{"formula": "CaBiRuO6", "sg": "P-31c, trigonal", "case": "T = 600 K", "xc": "DFT (r2SCAN)", "κ_lat [W m⁻¹ K⁻¹]": 2.6, "monoisotopic lattice thermal conductivity [W m⁻¹ K⁻¹]": 2.6, "lattice thermal conductivity κ_L for 100 nm grains [W m⁻¹ K⁻¹]": 2.1, "thermal diffusivity of the lattice [mm²/s]": 0.93, "volumetric heat capacity at constant volume [MJ/(m³ K)]": 2.82, "heat-capacity-weighted mean anharmonic linewidth relative to frequency (%)": 3.6}
{"formula": "DyIrIn", "sg": "P-62m, hexagonal", "xc": "DFT (r2SCAN)", "lightness (L*)": 74, "CIELAB red-green coordinate a*": 4, "CIELAB b* (+ yellow, − blue)": -4, "chroma (C*_ab)": 6}
{"formula": "Pm-3m TbMg(100) on R-3m TlBiS2(10-14)", "xc": "r2SCAN+rVV10", "remark": "this method failed a lab check: work of separation", "work of separation [J m-2]": 3.67}
{"formula": "GdScS2I2", "sg": "Pmm2, orthorhombic", "xc": "r2SCAN+rVV10", "E_above_hull [meV/atom]": 36, "cohesive energy [eV atom⁻¹]": 4.86, "theoretical density [g/cm^3]": 4.46, "heat of formation with spin-orbit effects included [eV atom⁻¹]": -1.922}
{"formula": "InAlGa2TeSe3", "sg": "Cm, monoclinic", "case": "+1.6% biaxial strain in (100), no Poisson relaxation", "xc": "DFT (r2SCAN)", "theoretical bandgap [eV]": 0.91}
{"formula": "C8H8Br2O6", "sg": "P21/c", "xc": "r2SCAN+rVV10", "conduction-band density-of-states effective mass [mₑ]": 3.0, "electron effective density of states (Nc) at 300 K [cm⁻³]": 1.3e+20, "spacing of the two lowest CBs [eV]": 0.17, "hole effective mass m_h* [mₑ]": 6.9, "valence band DOS mass [mₑ]": 6.3, "N_v at 300 K [cm⁻³]": 4e+20}
{"formula": "Rb4CdSi2O7", "sg": "P-1, triclinic", "xc": "DFT (r2SCAN)", "electron m* at 19° relative to [111] [mₑ]": 0.50, "electron m* at 17° relative to [1−11] [mₑ]": 0.57, "electron m* at 12° relative to [10−1] [mₑ]": 0.62}
{"formula": "LaPdSi", "sg": "P-6m2", "case": "+1.2% uniaxial strain along [1-100]", "xc": "DFT-PBEsol", "lowest ω_opt(Γ) (< 0 if imaginary) [cm^-1]": 97.05}
{"formula": "C23H34O3", "sg": "P1", "xc": "r2SCAN+rVV10", "hole effective mass at 8° from the b axis [mₑ]": 32}
{"formula": "CaPdF6", "sg": "Fm-3m, cubic", "xc": "WC", "atomic volume [A^3/atom]": 17.6, "expt.": "CaPdF6 (R-3): volume = 14.18 Å³/atom (diffraction)"}
{"formula": "CsPa2Br8", "sg": "P-1, triclinic", "xc": "r2SCAN+rVV10", "Pa–Br nearest-neighbor distance [Å]": 2.75, "Cs–Br nearest-neighbor distance [Å]": 3.59}
{"formula": "Ir2S3 (diiridium trisulfide)", "sg": "Pbcn, orthorhombic", "case": "T = 600 K", "xc": "DFT (r2SCAN)", "phonon frequency below which 50% of the heat is carried [cm^-1]": 82, "phonon frequency below which 90% of the heat is carried [cm^-1]": 131}
{"formula": "inverse spinel magnesium orthostannate", "sg": "Imma, orthorhombic", "xc": "DFT (r2SCAN)", "E_above_hull [meV/atom]": 10, "cohesive energy [eV atom⁻¹]": 5.08, "theoretical density [g/cm^3]": 4.76, "heat of formation with spin-orbit effects included [eV atom⁻¹]": -2.498, "expt.": "Mg2SnO4 (Fd-3m): density = 4.74 g/cm³"}
{"formula": "CaCo2(PO4)2", "sg": "C2/c", "xc": "r2SCAN+U", "G [GPa]": 30.5, "Young's modulus [GPa]": 82.3, "Poisson's ratio": 0.35, "theoretical density [g/cm^3]": 3.66, "modulus of hydrostatic compression [GPa]": 88.3, "universal anisotropy index A^U": 2.0}
{"formula": "LiCaAs", "sg": "Pnma", "xc": "DFT (r2SCAN)", "bulk elastic modulus [GPa]": 46}
{"formula": "Al2VO5", "sg": "C2/c, monoclinic", "case": "temperature: 300, grain: 50", "xc": "r2SCAN+U", "four-phonon scattering fraction for heat-carrying modes at 300 K from the Boltzmann transport equation with r2SCAN+U [%]": 3.8, "MFP above which phonons contribute half of κ_L at 300 K from the Boltzmann transport equation with r²SCAN+U [nm]": 43.5, "r2SCAN+U lattice thermal conductivity at 300 K for a grain size of 50 nm, normalized to the bulk value [%]": 52.3}